## SnZnPr (P63/mmc)
r²SCAN results
distance between the nearest zinc and tin atoms: 2.70 Å
distance between the nearest praseodymium and zinc atoms: 3.07 Å
distance between the nearest praseodymium and tin atoms: 3.29 Å

## Co5TaTi4 (P4/mmm)
r²SCAN results
distance between the nearest titanium and cobalt atoms: 2.59 Å
distance between the nearest tantalum and cobalt atoms: 2.65 Å

## scheelite-type ScVO4 (I41/a)
r²SCAN results
remark: without LO-TO splitting
ω_max(Γ): 839 cm⁻¹
measured: highest zone-centre phonon = 826.1 cm⁻¹ (powder, Raman)

## Sr2Sn3O8 (P63mc), at 300 K
r²SCAN results
a-axis lattice thermal conductivity: 5.2 W/m-K
κ_L along b: 5.2 W/m-K
phonon thermal conductivity parallel to c: 4.0 W/m-K

## VWCN (Pm)
GGA-PBEsol results
remark: doubtful
electron-phonon coupling parameter: 0.089
electron MFP at 300 K: 28.00 nm

## Sr7Sn3N2 (Cmmm)
r²SCAN results
average QTAIM atomic volume of Sr: 21.2 Å^3
average QTAIM atomic volume of Sn: 52.9 Å^3
average QTAIM atomic volume of N: 21.3 Å^3

## LiKSiAs2 (C2/m)
r²SCAN results
electron band mass: 0.20 m₀

## RbO(011) [Immm] covered by rubidium chloride (100) [Fm-3m]
r²SCAN+rVV10 with HSE06 band edges results
valence band offset (RbCl relative to RbO): -3.76 eV
conduction band offset (RbCl relative to RbO): -0.963 eV

## AuIn4Sb (R-3m)
OFR2 results
remark: doubtful: it includes the strain energy of another functional's geometry
formation enthalpy: -0.11 eV/atom

## SnCu3Te4 (I-42m)
r²SCAN+rVV10 results
formation enthalpy: -0.16 eV/atom

## Mg4SnSe6 (Cc), F on Se's site, site 4a at 0.12 0.27 0.29, in the growth that favours it most
r²SCAN+rVV10 with HSE06 band edges results
E_form at the VBM (q = +1): -0.04 eV
E_form at the VBM (q = 0): 1.62 eV
E_form at the VBM (q = -1): 2.83 eV

## Pb2SeTe (Cm)
LAK results
direction-averaged hole mass m_h (harmonic mean): 0.191 m₀
median of the energy distribution of optical transitions: 2.949 eV